{"formula": "TiMo₇", "sg": "P4/mmm", "xc": "DFT-PBEsol", "remark": "without LO-TO splitting", "highest-frequency Γ mode without LO–TO splitting [cm^-1]": 297}
{"formula": "Tl2VF6", "sg": "Fm-3m", "case": "+1.6% uniaxial strain along [111]", "xc": "DFT-r2SCAN", "remark": "doubtful: the cells may be in different spin or electronic states, so their differences needn't come from the stated change; without LO-TO splitting", "highest-frequency Γ mode without LO–TO splitting [cm^-1]": 594}
{"formula": "C₁₆H₂₄Mn₂N₂O₁₀", "sg": "P-1", "xc": "r2SCAN+rVV10", "remark": "without LO-TO splitting", "highest-frequency Γ mode without LO–TO splitting [cm^-1]": 3169}
{"formula": "Al₂Ge₂O₇", "sg": "C2/m", "xc": "DFT-PBEsol", "remark": "without LO-TO splitting", "highest-frequency Γ mode without LO–TO splitting [cm^-1]": 1101}
{"formula": "Pd₄Ag₃", "sg": "I4/mmm", "case": "at the lattice parameters of Au₄Ag₃", "xc": "PET-OMat-S (machine-learned potential)", "remark": "without LO-TO splitting", "highest-frequency Γ mode without LO–TO splitting [cm^-1]": 152}
{"formula": "tetragonal iron disilicide", "case": "uniaxial strain ∥ [001]: -1%", "xc": "DFT (LDA)", "remark": "without LO-TO splitting", "highest-frequency Γ mode without LO–TO splitting [cm^-1]": 579}
{"formula": "Cu₇Ga", "sg": "Fm-3m", "xc": "GFN1-xTB (tight binding)", "remark": "without LO-TO splitting", "highest-frequency Γ mode without LO–TO splitting [cm^-1]": 150}
{"formula": "PtZnAg₂", "sg": "P4mm", "xc": "MACE-MPA-0 (machine-learned potential)", "remark": "without LO-TO splitting", "highest-frequency Γ mode without LO–TO splitting [cm^-1]": 170}
{"formula": "BaPb₅S₆", "sg": "C2/m", "xc": "r2SCAN+rVV10", "remark": "without LO-TO splitting", "highest-frequency Γ mode without LO–TO splitting [cm^-1]": 244}
{"formula": "CsSn₂I₅", "sg": "C2/m", "xc": "r2SCAN+rVV10", "remark": "without LO-TO splitting", "highest-frequency Γ mode without LO–TO splitting [cm^-1]": 110}
{"formula": "LiYTe₂", "sg": "P-3m1", "xc": "MACE-MPA-0 (machine-learned potential)", "remark": "without LO-TO splitting", "highest-frequency Γ mode without LO–TO splitting [cm^-1]": 244}
{"formula": "Na2CaO2", "sg": "P-3m1", "xc": "DFT-PBEsol", "remark": "without LO-TO splitting", "highest-frequency Γ mode without LO–TO splitting [cm^-1]": 408}
{"formula": "NiGeO₃", "sg": "R3c", "xc": "DFT-PBEsol", "remark": "not the ground state; without LO-TO splitting", "highest-frequency Γ mode without LO–TO splitting [cm^-1]": 682}
{"formula": "NaLiS", "sg": "P4/nmm", "xc": "DFT-PBEsol", "remark": "without LO-TO splitting", "highest-frequency Γ mode without LO–TO splitting [cm^-1]": 445}
{"formula": "zinc sulfide", "sg": "R3m", "case": "+4.5% equibiaxial strain in (0001)", "lab value": "unstrained ZnS (F-43m): highest zone-centre phonon = 276.9 cm⁻¹ (inelastic neutron scattering at room temperature)", "xc": "PET-OMAD-S (machine-learned potential)", "remark": "without LO-TO splitting", "highest-frequency Γ mode without LO–TO splitting [cm^-1]": 323}
{"formula": "Ta₂TiN₃", "sg": "Cm", "xc": "PET-OMAD-S (machine-learned potential)", "remark": "without LO-TO splitting", "highest-frequency Γ mode without LO–TO splitting [cm^-1]": 615}
{"formula": "ordered Ba₂AsCl₀.₅Br₀.₅", "sg": "P2/m", "case": "at the lattice parameters of Sr₄As₂ClBr", "xc": "SevenNet-l3i5 (machine-learned potential)", "remark": "without LO-TO splitting", "highest-frequency Γ mode without LO–TO splitting [cm^-1]": 182}
{"formula": "SrPdNiZn5", "sg": "Imm2", "xc": "PET-OMat-S (machine-learned potential)", "remark": "without LO-TO splitting", "highest-frequency Γ mode without LO–TO splitting [cm^-1]": 253}
{"formula": "Zr₂SnS₅Se", "sg": "P3m1", "case": "at 2 gigapascals", "xc": "HSE06+D3(BJ)", "remark": "without LO-TO splitting", "highest-frequency Γ mode without LO–TO splitting [cm^-1]": 380}
{"formula": "Sc₃As₂S", "sg": "P-3m1", "case": "+1.2% equibiaxial strain in (0001)", "xc": "DFT-HSE06", "remark": "without LO-TO splitting", "highest-frequency Γ mode without LO–TO splitting [cm^-1]": 288}
{"formula": "KCu₂ScB₂S₆", "sg": "P-3", "xc": "DFT-HSE06", "remark": "without LO-TO splitting", "highest-frequency Γ mode without LO–TO splitting [cm^-1]": 848}
{"formula": "La₆InAgZn₄", "sg": "I4/mmm", "case": "[001] axis strained by +2.4%, remaining dimensions unchanged", "xc": "DFT-PBEsol", "remark": "without LO-TO splitting", "highest-frequency Γ mode without LO–TO splitting [cm^-1]": 131}
{"formula": "Sr₂Hf₃O₈", "sg": "C2/m", "case": "at 1.5 gigapascals", "xc": "DFT-PBEsol", "remark": "without LO-TO splitting", "highest-frequency Γ mode without LO–TO splitting [cm^-1]": 656}
{"formula": "quadruple perovskite LuCu₃Fe₄O₁₂", "xc": "r2SCAN+U", "remark": "has imaginary modes; without LO-TO splitting", "highest-frequency Γ mode without LO–TO splitting [cm^-1]": 614}
{"formula": "Ba₂MgInZn₂Ga₄", "sg": "C222", "case": "-1.5% (001) biaxial strain, out-of-plane dimension fixed", "xc": "CHGNet 0.3.0 (machine-learned potential)", "remark": "without LO-TO splitting", "highest-frequency Γ mode without LO–TO splitting [cm^-1]": 192}
{"formula": "ordered BaZn₀.₅Cd₀.₅", "sg": "P4/mmm", "xc": "PET-OMat-S (machine-learned potential)", "remark": "without LO-TO splitting", "highest-frequency Γ mode without LO–TO splitting [cm^-1]": 89}
{"formula": "HfRuRhGa", "sg": "F-43m", "xc": "DFT-r2SCAN", "remark": "without LO-TO splitting", "highest-frequency Γ mode without LO–TO splitting [cm^-1]": 216}
{"formula": "NbV₂MoB₄", "sg": "Amm2", "xc": "DFT-PBEsol", "remark": "without LO-TO splitting", "highest-frequency Γ mode without LO–TO splitting [cm^-1]": 766}
{"formula": "magnesium boron nitride", "sg": "P4/mmm", "xc": "DFT-HSE06", "remark": "without LO-TO splitting", "highest-frequency Γ mode without LO–TO splitting [cm^-1]": 1796}
{"formula": "AgInSbS₄", "sg": "Imma", "xc": "DFT-r2SCAN", "remark": "has imaginary modes; without LO-TO splitting", "highest-frequency Γ mode without LO–TO splitting [cm^-1]": 331}
{"formula": "barium copper sulfur fluoride", "sg": "P4/nmm", "xc": "DFT-r2SCAN", "remark": "without LO-TO splitting", "highest-frequency Γ mode without LO–TO splitting [cm^-1]": 298}
{"formula": "Sc₂FeIn", "sg": "P4/mmm", "xc": "DFT-r2SCAN", "remark": "without LO-TO splitting", "highest-frequency Γ mode without LO–TO splitting [cm^-1]": 304}